Calculated properties

| Formula | Symmetry | Theory | Result | experiment |
|---|---|---|---|---|
| CuPt-ordered Ga₂AsP | - | r2SCAN meta-GGA | Cv(50 K) 22.0 J/(mol K); Cv(100 K) 50.8 J/(mol K); Cv(200 K) 80.0 J/(mol K); Cv(298 K) 90.0 J/(mol K); Cv(600 K) 97.2 J/(mol K); Cv(1000 K) 98.8 J/(mol K) | - |
| Ho₆MnTe₂ | P-62m | r2SCAN+rVV10 | Cv(50 K) 120.6 J/(mol K); Cv(100 K) 187.2 J/(mol K); Cv(200 K) 214.2 J/(mol K); Cv(298 K) 219.6 J/(mol K); Cv(600 K) 223.2 J/(mol K); Cv(1000 K) 224.1 J/(mol K) | - |
| CrRu2Ir6 | C2/m | PBEsol+DMFT | γel 20.403 mJ/(mol K²) | - |
| La₂Hf₂O₇ | C2/m | r2SCAN meta-GGA | wavenumber of the lowest-lying optical phonon at the Brillouin zone centre (negative if imaginary) 77.04 cm-1; coefficient of linear expansion at 300 K averaged over the three principal axes 0.737 ppm/K; Grüneisen γ(300 K) 0.119; isobaric heat capacity at 300 K 221.3 J/(mol K); entropy at 298.15 K 265.0 J/(mol K) | La2Hf2O7 (Fd-3m): linear thermal expansion coefficient 8.76 10⁻⁶/K, heat capacity 229.4 J/(mol K) (298.15 K, adiabatic calorimetry), standard entropy 246.9 J/(mol K) (298.15 K, adiabatic calorimetry) |